DFT results

Calculations on FePd (space group C2/m) with DFT-r2SCAN yield a signed distance to the hull of all other phases (positive above) of 45 meV atom⁻¹, an E_coh of 4.46 eV/atom and a DOS at EF of 0.66 per eV per atom.
With DFT-PBEsol, we obtain for InAsS4 (space group I-4) a calculated minimum direct band gap of 2.098 eV.
Calculations on mobile electrons in silver metaborate (AgBO2) (space group C2/c) with r²SCAN with spin–orbit coupling yield a highest power factor normalised by the relaxation time at 300 K of 4.4 ×10¹⁰ W/(m K² s), a highest power factor normalised by the relaxation time at 600 K of 12 ×10¹⁰ W/(m K² s) and a highest power factor normalised by the relaxation time at 900 K of 22 ×10¹⁰ W/(m K² s).
With r²SCAN+rVV10, we obtain for C14H18CdO12S2 (space group P-1) a Cd 4d electron count per atom (filled states) of 10, a centre of gravity of the occupied Cd 4d states with respect to the top of the valence band of -6.60 eV, a H 1s electron count per atom (filled states) of 0.5, a centre of gravity of the occupied H 1s states with respect to the top of the valence band of -6.61 eV, a C 2p electron count per atom (filled states) of 2.6 and a centre of gravity of the occupied C 2p states with respect to the top of the valence band of -4.83 eV.
With Boltzmann equation in PET-MAD, on a structure that the potential relaxed and DFT didn't, we obtain for zincblende magnesium selenide (temperature: 300, grain: 20) a κl,avg (grain size 20 nm, 300 K, MLIP-BTE) of 5.47 W/m·K.
With DFT-PBEsol, we obtain for Si3Se4 (space group Pbam) (-0.8% strain applied along the [010] axis) (remark: without LO-TO splitting) a top zone-centre optical mode of 385 cm-1.
Calculations on the Mg0.375Zn0.625O/Cd0.0625Zn0.9375O interface on ZnO(0001) with HSE06 with spin–orbit coupling (remark: this method failed a lab check: barrier for holes) yield a valence band step from Cd0.0625Zn0.9375O to Mg0.375Zn0.625O of -0.386 eV.
Calculations on Ca3Pd4Al4 (space group Immm) with DFT-r2SCAN (remark: metallic, and in good metals electrons carry most of the heat) yield a B/G ratio of 2.67, a longitudinal speed of sound of 5.01 km s⁻¹, a transverse speed of sound of 2.50 km s⁻¹, a mean sound speed of 2.81 km s⁻¹, a TD of 311 K and a minimum lattice contribution to the thermal conductivity of 0.77 W/m·K.
When W2B (I4/mcm) is measured, the volume is 12.26 Å³/atom (diffraction). With DFT (LDA), we obtain for ditungsten boride (W2B) (space group I4/mcm) a volume of 12.0 Å³/atom.
Calculations on NaV3(PO4)3 (space group Ima2) with DFT-HSE06 yield a largest unsigned sphere-projected magnetic moment among vanadium sites of 1.86 Bohr magnetons.
With r²SCAN+rVV10, we obtain for C5H5AgN2O2 (space group P2_1/c) a stiffness matrix element C11 of 107 GPa, a stiffness matrix element C12 of 25.7 GPa, a stiffness matrix element C13 of 33.9 GPa, a stiffness matrix element C22 of 25.4 GPa, a stiffness matrix element C23 of 25.0 GPa and a stiffness matrix element C33 of 47.0 GPa.
With DFT-r2SCAN, we obtain for V5FeRu4 (space group P4/mmm) a ρ × λ (worst axis) of 10.8 ×10⁻¹⁶ Ω m² and a current spin polarization of 36 %.